Computed values

Crystal  Space group  System  experimental value  Method  Remark  Volume [Å³ per atom]
Ca2InGaN2  P4mm  at 3 gigapascals  -  PET-OMat-S (machine-learned potential)  -  16.8
LuSbO4  P2_1/c  -  -  MACE-MPA-0 (machine-learned potential)  -  12.9
WAlO4  C2/m  -  volume = 9.78 Å³/atom (diffraction)  PET-OMat-S (machine-learned potential)  doubtful  10.6
K4CaPu3O8  R-3m  -  -  DFT (r2SCAN)  -  16.9
CdRh2Al  Fm-3m  -  -  DFT (r2SCAN)  -  14.8
SrCuCrF6  P-1  -  -  r²SCAN+U  -  14.8
SrO2  C2/c  -  SrO2 (I4/mmm): volume = 13.76 Å³/atom (diffraction)  DFT (r2SCAN)  -  15.0
ThMgSi2  I41/amd  -  -  DFT (r2SCAN)  -  20.6